Simulation summary

Within r²SCAN with HSE06 band edges, the Cl_O defect in Y₂MoO₃(SeO₃)₃ in P1̄ (site multiplicity 2, Wyckoff letter i, coordinates 0.21, 0.17, 0.95) is found to have an ε(+1/0) − E_v of 2.54 eV and a donor ionization energy (+1/0) of 1.64 eV. MnV(PO4)2 in P21/m was studied in r²SCAN+U, where its hole effective density of states (Nv) at room temperature equals 1.4e+20 cm⁻³, its separation of the two highest valence bands in the VBM spin channel equals 0.00 eV and its energy separation between the spin-up and spin-down valence-band maxima equals 1.84 eV. Sc₂Al in P6₃/mmc was studied in r2SCAN, where its D(E_F) equals 0.91 per eV per atom. Within r²SCAN+rVV10, Ba₃Sr₃As₂P₄ in P6̄2m is found to have a density-of-states mass of conduction electrons of 1.1 m0, an effective density of states in the conduction band at room temperature of 3e+19 cm⁻³, an E_CB2 − E_CB1 of 0.06 eV, a hole effective mass m_h* of 0.85 m0, a hole density-of-states effective mass of 1.3 m0 and a hole effective density of states (Nv) at room temperature of 3.9e+19 cm⁻³. Cs2TlP in Imm2 was studied in r²SCAN+rVV10, where its theoretical minimum direct band gap equals 0.79 eV and its theoretical band gap including spin-orbit coupling equals 0.56 eV. GdAlO₃ perovskite was studied in r²SCAN+D3, where its average volume per atom equals 10.2 Å3/atom. As measured, it has a volume of 10.38 Å³/atom (295 K, diffraction). Within r2SCAN, amorphous Ta73Ni27 (remark: a learned potential made the glass; some cells are partly ordered) is found to have a harmonic specific heat at 500 K of 0.166 J g⁻¹ K⁻¹ and a harmonic specific heat at 600 K of 0.167 J g⁻¹ K⁻¹. CoGe in Pnma was studied in LDA (remark: doubtful: it includes the strain energy of another functional's geometry), where its enthalpy of formation equals -0.32 eV per atom. Within r²SCAN+U+rVV10, CsYCuBr6 in P1 is found to have a magnetic moment of 0.11 Bohr magnetons per atom. Within r2SCAN, Ba₂SrIn₂O₆ in I4/mmm is found to have a Ba RMS displacement per axis at 298 K of 0.091 Å, a Sr RMS displacement per axis at 298 K of 0.079 Å, an In RMS displacement per axis at 298 K of 0.069 Å and an O RMS displacement per axis at 298 K of 0.114 Å. Within r2SCAN, Cs2KNaH4 in P2/m is found to have a distance to the convex hull of 66 meV/atom, an atomisation energy per atom of 1.79 eV per atom and a density of 2.79 g cm⁻³. Within r2SCAN, Na4Zn2GeSi in Amm2 is found to have a NN Zn–Si separation of 2.35 Å, a NN Zn–Ge separation of 2.40 Å, a NN Na–Si separation of 3.11 Å and a NN Na–Ge separation of 3.12 Å. KCr(SeO₄)₂ in C2/m was studied in r2SCAN, where its distance to the convex hull equals 0.0 meV/atom, its atomisation energy per atom equals 3.99 eV per atom and its density equals 3.57 g cm⁻³. CaPd₂Al in Pmmn was studied in WC (remark: doubtful), where its average DOS within approximately ±0.2 eV of the Fermi level equals 0.363 states/eV per atom. ZrTa₂Ga₄ in I4/mmm was studied in r2SCAN, where its plasma frequency equals 2.53 eV, its Fermi-surface rms average of v_F equals 4.55 ×10⁵ m/s, its product of resistivity and mean free path equals 37.4 ×10⁻¹⁶ Ω m², its minimum plasma frequency equals 2.40 eV, its largest principal plasma frequency equals 2.59 eV and its resistivity × MFP along the best axis equals 34.8 ×10⁻¹⁶ Ω m². Within HSE06, wurtzite GaP in P6₃mc is found to have a theoretical E_gap of 2.17 eV. In the lab, GaP (P63mc) shows a band gap of 2.19 eV (nanostructure, film, 10 K, photoluminescence excitation). Within r2SCAN, ScPt₆Cu in P4/mmm is found to have a NN Pt–Cu separation of 2.74 Å, a Pt–Pt nearest-neighbor distance of 2.74 Å and a NN Sc–Pt separation of 2.77 Å. Within r2SCAN, Sc₅Mg₄Au in P4/mmm is found to have a R(450 nm) of 54 %, a R(550 nm) of 54 %, a R(633 nm) of 55 % and a R(650 nm) of 55 %. Within HSE06, Sr₃CdIrO₆ in R3̄c is found to have a maximum absolute local magnetic moment on Ir (atomic-sphere integration) of 0.50 μB. LiSr₃Tl in Cmcm was studied in r²SCAN+rVV10, where its average volume per atom equals 38.0 Å3/atom. CoGeS in P2₁/c was studied in r2SCAN, where its hole eff. mass (4° from [101̄]) equals 0.41 m0, its effective hole mass parallel to b equals 0.49 m0 and its hole eff. mass (4° from [101]) equals 1.1 m0. Ag₂CdSnSTe₃ in Cc was studied in HSE06, where its density equals 5.665 g cm⁻³, its average nearest-neighbor distance equals 2.620 Å, its cell length a equals 12.43 Å, its unit cell dimension b equals 9.059 Å, its c equals 8.971 Å and its β (conventional cell) equals 91.03 °. The (301) surface of Nb8Mn in I4/mmm was studied in r2SCAN, where its specific surface energy equals 2.20 J/m². Within r2SCAN, Nb₃Ge₂ in P4/mbm is found to have a width of the photon-energy range with hyperbolic dispersion of 0.00 eV and an absorptive part ε_2 of the interband dielectric function averaged from 800 to 2500 nm of 42.